Simulation summary

According to DFT-r2SCAN, monoclinic K3Sc2US6 (space group No. 12) has an electron effective mass along [010] of 0.58 m0, an effective mass of electrons at an angle of 6° to the crystallographic a axis of 0.65 m0 and an electron effective mass at 6° from c* of 1.1 m0. At the HSE06+D3 level, monoclinic HgTeSe2 (space group No. 4) shows a computed Eg (direct) of 1.64 eV, a ρ of 7.41 g/cc and a formation energy with respect to competing phases of 49 meV atom⁻¹. According to DFT-r2SCAN, A15 Mo3Ga has an EFG tensor eigenvalue Vzz for Mo of 8.13 ×10²¹ V/m², an EFG asymmetry (Mo) of 0.00, a magnitude of the Mo quadrupole coupling constant of 4.33 MHz, a highest Mo NQR frequency of 1.30 MHz and an EFG tensor eigenvalue Vzz for Ga of 0.00 ×10²¹ V/m². At the DFT-r2SCAN level, 15R-ZnS (space group No. 160) shows a lowest ω_opt(Γ) (< 0 if imaginary) of 49.48 cm-1, an average high-frequency dielectric constant of 5.412, a polarization-averaged long-wavelength refractive index of 2.326 and an extraordinary minus ordinary refractive index of 0.010. In the lab, ZnS (phase not stated) shows an electronic permittivity of 5.2 (optical dielectric constant) and a refractive index of 2.4 (Ag-activated). In the lab, ZnS (wurtzite, P63mc) shows a size of the birefringence of 0.004 (single crystal, at 1400 nm). At the r2SCAN+U level, trigonal NiV2O6 (space group No. 162) (remark: Some of its fitted couplings may be false, so none of these values can be relied on) shows a TCW of -52 K. Experiment gives NiV2O6 (P-1) a Curie-Weiss temperature of 6.8 K (for Ni, from a Curie–Weiss fit, on a polycrystal). According to rigid-ion Morse (force field), ilmenite-type ZnSiO3 (space group No. 148) (-1.5% [1-100] uniaxial strain) has a strain energy per atom of 1.606 meV atom⁻¹ and a longitudinal stress in uniaxial tension (+) or compression (−) of -3.962 GPa. According to rVV10, triclinic ordered AuPSe1.5S0.5 (space group No. 1) has a computed electronic band gap of 0.00 eV. At the DFT-PBEsol level, Ir4Sb4TeS3 (space group R3) shows an average electron effective mass of 0.67 m0. At the DFT-PBEsol level, a (100)-oriented surface of tetragonal Ta3Mo (space group No. 139) (9.2 Å thick) shows an E_surf of 2.72 J m-2. At the DFT-r2SCAN level, rhombohedral Sr2InRh3O8 (space group No. 160) shows an energy separation between the two highest valence bands of 0.22 eV. At the DFT-r2SCAN level, fluorite-type PtGa2 (space group No. 225) shows a superconducting gap Δ of 0.35 meV, a spread in the pairing gap Δ of 20 %, a London length λL of 30 nm, a coherence length of 410 nm, an electronic heat capacity coefficient renormalised by electron-phonon coupling of 4.2 mJ/(K² mol of formula units) and an electronic density of states N(EF) for both spin directions of 0.36 per eV per atom. At the DFT-r2SCAN level, Sn in place of Si at the interface of CoSi2(111) on Si(111), type B (0.65×10¹⁴ per cm²) (remark: the contact is strongly strained; an idealized interface; this method failed its lab check) shows a segregation energy from bulk Si of -0.32 eV and a dopant energy at the interface relative to that in bulk CoSi2 of -1.14 eV. At the DFT-PBEsol level, ThSiSe (space group I4/mmm) shows a lowest ω_opt(Γ) (< 0 if imaginary) of -149.9 cm-1. According to DFT-r2SCAN, rhombohedral Sc2MgO (space group No. 160) has a product of resistivity and electron mean free path along the least favourable axis of 71.7 ×10⁻¹⁶ Ω m². According to r2SCAN+rVV10, a (0001)-oriented surface of rhombohedral Y4N3 (space group No. 166) (Y termination above N) has a cleavage energy per unit area of 177.5 meV Å⁻² and a tensile surface stress τ averaged over in-plane directions of 0.9 N/m. According to r2SCAN+rVV10, monoclinic SrAsSe3 (space group No. 14) has a formation energy relative to the convex hull of 13 meV atom⁻¹, a cohesive energy of the solid of 3.64 eV per atom and a ρ of 4.77 g/cc.